Computed values

formula	space group	system	theory	remark	result	experiment
As4Hf3Pd4	Pm	-	r²SCAN + spin-orbit coupling	The undoped crystal's own electrons and holes change the coefficient by 10 μV/K or more up to 10²⁰ per cm³ at 300 K, up to 10²⁰ at 600 K and up to 10²¹ at 900 K, and the second set's often at heavier doping and lower temperature too. Those values, of which some even have their sign reversed, hang on the overlap, and on giving electrons and holes the same relaxation time. r2SCAN can close a real gap. HSE06 gives these bands no gap	undoped conductivity over relaxation time (third, 300 K) 8.0 ×10¹⁸ per Ω m s; undoped conductivity over relaxation time (third, 600 K) 9.7 ×10¹⁸ per Ω m s; undoped conductivity over relaxation time (third, 900 K) 11 ×10¹⁸ per Ω m s	-
O10Ru3Sr2	P-1	(001) slab, terminated by half a plane of O, with half a plane of Ru, half a plane of O and Sr beneath, from the bulk band edges	r2SCAN	-	surface ionization energy 5.35 eV	-
MgHPO3·6H2O	R3	-	r²SCAN+rVV10	-	bulk over shear modulus 3.02; longitudinal sound speed 5.68 km/s; transverse sound speed 2.72 km/s; mean sound speed 3.06 km/s; Debye temperature 450 K; minimum lattice thermal conductivity 1.5 W/(m K)	-
Ba2Ga3Pd4Si	P-4m2	-	r2SCAN	-	field gradient Vzz (Ba) 2.79 ×10²¹ V/m²; field gradient's asymmetry (Ba) 0.89; quadrupole coupling size (Ba) 15.9 MHz; highest NQR line (Ba) 8.94 MHz; field gradient Vzz (Si) -2.76 ×10²¹ V/m²; field gradient's asymmetry (Si) 0.00	-
W3Ir/a-SiO2	-	-	r²SCAN with HSE06 band edges	a learned potential made the glass; doubtful	hole barrier 4.89 eV	-
CaRuRhP2	I-4m2	-	r2SCAN	-	elastic constant (C11) 291 GPa; elastic constant (C12) 119 GPa; elastic constant (C13) 67.5 GPa; elastic constant (C33) 134 GPa; elastic constant (C44) 79.0 GPa; elastic constant (C66) 143 GPa	-
Au4Pd4Sc	I4/mmm	(110) slab	r2SCAN	-	surface energy 1.30 J/m²	-
Au2InSb	Pmmm	-	PBEsol	-	lowest optical phonon at the zone centre (negative if imaginary) 22.63 cm⁻¹	-
Y2Ge2O7	P-1	-	r2SCAN	-	energy above hull 31 meV/atom; cohesive energy 6.08 eV/atom; density 5.15 g/cm³	-
Rb2YBiTe4	P2/m	-	r²SCAN+rVV10	-	field gradient Vzz (Y) 0.88 ×10²¹ V/m²; field gradient's asymmetry (Y) 0.72; field gradient Vzz (Bi) 5.56 ×10²¹ V/m²; field gradient's asymmetry (Bi) 0.49; quadrupole coupling size (Bi) 56.7 MHz; highest NQR line (Bi) 9.27 MHz	-
gamma-eucryptite (AlLiO4Si)	Pc	-	r2SCAN	-	electron Frohlich coupling 1.95; electron polaron binding 178 meV; electron polaron mass 0.73 m_e; hole Frohlich coupling 7.39; mean longitudinal polar phonon 89 meV	-
monoclinic F6Na3Sc	-	(001) slab	r²SCAN+rVV10	-	surface energy 0.60 J/m²	-
HfTi2Zn	P4/mmm	-	PET-MAD-S 1.6 (machine-learned potential)	-	lowest optical phonon at the zone centre (negative if imaginary) 135.9 cm⁻¹	-
stannite Cu2MnSnS4	I-42m	+1.5% biaxial strain in the (110) plane	HSE06	-	volume 21.2 Å³ per atom	-
Al6Co5Li	Cmmm	-	r2SCAN	-	resistivity times mean free path along worst axis 31.3 ×10⁻¹⁶ Ω m²; spin polarisation of current 12 %	-
HSSeV	R3m	-	r²SCAN+rVV10	-	energy above hull 88 meV/atom; cohesive energy 3.93 eV/atom; density 4.78 g/cm³	-
GeZr3	P42/n	(130) slab	r2SCAN	-	work function 3.30 eV	-
NiAs-type PtSn	P63/mmc	-	PBEsol + spin-orbit coupling	-	resistivity at 300 K (a) 7.0 μΩ cm; resistivity at 300 K (c) 16 μΩ cm	-
PtC8H12S4	P-1	-	r²SCAN+rVV10	-	shear modulus 5.3 GPa; Young's modulus 13.9 GPa; Poisson ratio 0.31; density 2.57 g/cm³; hydrostatic bulk modulus 11.5 GPa; universal anisotropy index 7.0	-
Tc2O3Cl4	C2/m	-	r²SCAN+rVV10	-	plasma frequency 2.72 eV; rms Fermi velocity 7.22 ×10⁵ m/s; resistivity times mean free path 47.7 ×10⁻¹⁶ Ω m²; lowest plasma frequency 0.04 eV; highest plasma frequency 4.72 eV; resistivity times mean free path along best axis 15.9 ×10⁻¹⁶ Ω m²	-
Bi2F4S	R3m	-	HSE06 with spin-orbit coupling	-	linear coefficient of the conduction edge's spin splitting in HSE06 0.25 eV Å; overall share of the conduction edge's spins on one axis in HSE06 50 %; excess of the least direct gap over the band gap with spin-orbit coupling in HSE06 0.19 eV; overall share of the valence edge's spins on one axis in HSE06 50 %; valley splitting of the valence edge in HSE06 0.000 meV; share of Rashba's pattern in the conduction edge's spins in HSE06 100 %	-
PuSb	Fm-3m	biaxial ε∥ = +1.5%, (001) plane	mBEEF	-	magnetic moment 2.51 μB per atom	unstrained PuSb (Fm-3m): saturation moment per atom 0.34 μB (single crystal, 5 K, SQUID magnetization)
Bi4Rh5Sr2	Fmmm	-	r2SCAN	-	formation energy -0.33 eV per atom	-
CuF6Rb2Zn	I4/mmm	-	r2SCAN	-	hole mass (in the ab plane) 5.2 m_e; hole mass (along c) 1.4 m_e	-